Calculated properties

compound; space group; functional; calculated bandgap [eV]; experimental value
C2H3As; Cmc21; HSE06+D3; 4.06; -
Zr3RhPt2Zn3; P-62m; r2SCAN meta-GGA; 0.00; -
Na4Ac3SbS8; R-3m; HSE06 hybrid DFT; 2.56; -
BaFe2P2O8; R-3; r2SCAN meta-GGA; 0.00; optical gap 1.5 eV (optical spectroscopy)